Calculated properties

K₂SiO₃ (space group P2₁/c)
functional: MACE-MPA-0 (a learned potential that was trained on PBE), at its own relaxed structure and not DFT's
volume: 17.8 Å³ per atom
lab value: volume 16.80 Å³/atom (diffraction)

CuGaSe₂ (copper gallium selenide) (space group Pm), pressure: 0.5 GPa
functional: DFT-LDA
volume: 19.5 Å³ per atom
lab value: CuGaSe2 (I-42d) at ambient pressure: volume 21.76 Å³/atom (293 K, diffraction)

La₄ZnIn₃ intermetallic (space group P4/mmm)
functional: r2SCAN meta-GGA
volume: 29.8 Å³ per atom

Ca₂AuO₃ (calcium gold oxide) (space group C2/m)
functional: SevenNet-l3i5 (machine-learned potential)
volume: 14.4 Å³ per atom

RbBaTiNbO6 (space group Imm2)
functional: r2SCAN meta-GGA
volume: 13.4 Å³ per atom

Ga₂CoIO₈ (space group Cmmm)
functional: r2SCAN meta-GGA
volume: 10.2 Å³ per atom

HfNi₄Cd intermetallic (space group F-43m)
functional: AM05
volume: 12.9 Å³ per atom

Ba₇RhAu₃ intermetallic (space group Cm)
functional: r2SCAN meta-GGA
volume: 40.3 Å³ per atom

InGe₃N₅ (space group P2₁)
functional: r2SCAN meta-GGA
volume: 13.2 Å³ per atom

InTi₃N₃ (indium titanium nitride) (space group P4/mmm)
functional: r2SCAN meta-GGA
volume: 11.9 Å³ per atom

Mo₄NbN₄ (molybdenum niobium nitride) (space group I4/m)
functional: r2SCAN meta-GGA
volume: 10.8 Å³ per atom

FrCuPuTe₃ (francium copper plutonium telluride) (space group Cmcm)
functional: r²SCAN+rVV10
volume: 35.5 Å³ per atom

Y₃IrZn₂ intermetallic (space group P4/mmm)
functional: r2SCAN meta-GGA
volume: 21.7 Å³ per atom

Ga₁₂HgCs₄Sb₆P₄ (space group R-3)
functional: r2SCAN meta-GGA
volume: 26.4 Å³ per atom

ZnCu₂SiO₂Se₂ (space group Fmm2), pressure: 8 GPa
functional: PET-OMAD-S (machine-learned potential)
volume: 14.2 Å³ per atom

CsAgLaBr₆ (cesium silver lanthanum bromide) (space group C2)
functional: r²SCAN+rVV10
volume: 39.7 Å³ per atom

BaSnF₆ (barium tin fluoride) (space group R-3)
functional: r2SCAN meta-GGA
volume: 14.6 Å³ per atom

CaBaSeS (space group P1)
functional: r²SCAN-L
volume: 29.1 Å³ per atom

ordered Ga₀.₆₂₅Al₀.₃₇₅ (space group C2/m)
functional: r2SCAN meta-GGA
volume: 16.9 Å³ per atom

Zr₄Ir₁₂B₁₅ (zirconium iridium boride) (space group P-1)
functional: r2SCAN meta-GGA
volume: 11.2 Å³ per atom

Sr₃GaAl₃ intermetallic (space group C2/m)
functional: r2SCAN meta-GGA
volume: 29.3 Å³ per atom

CaCdO₂ (calcium cadmium oxide) (space group R-3m)
functional: GGA-PBEsol
volume: 13.1 Å³ per atom

YSc₂InN₄ (yttrium scandium indium nitride) (space group Pmm2), biaxially strained by -2% in the (010) plane
functional: r2SCAN meta-GGA
volume: 12.3 Å³ per atom

Na₂MgMn₂O₆ (sodium magnesium manganese oxide) (space group R-3)
functional: r²SCAN+U
volume: 10.9 Å³ per atom

ordered Mg₀.₅Zn₀.₅Se (space group Cmmm)
functional: GGA-PBEsol
volume: 25.5 Å³ per atom

V₂S₅ (vanadium sulfide) (space group P-3m1)
functional: r²SCAN+rVV10
volume: 20.0 Å³ per atom

PbSrZr₂O₆ (lead strontium zirconium oxide) (space group P4/mmm), pressure: 6 GPa
functional: PET-OMAD-S (machine-learned potential)
volume: 13.6 Å³ per atom

MgTiRu₂ intermetallic (space group P4/mmm)
functional: GGA-PBEsol
volume: 14.5 Å³ per atom

Au₂SrGeS₂Se₂ (space group C2)
functional: HSE06 hybrid DFT
remark: doubtful: it relaxed to a cell whose proportions differ from the given one's by over 8%
volume: 27.1 Å³ per atom

AlZn₂Pt₂NiZr₃ (space group Amm2)
functional: r2SCAN meta-GGA
volume: 16.9 Å³ per atom

ordered Zn₀.₅Cd₀.₅Se (space group Cmmm)
functional: r²SCAN0
volume: 26.8 Å³ per atom

Pb₃SnS₄ (lead tin sulfide) (space group C2/m)
functional: GGA-PBEsol
volume: 25.2 Å³ per atom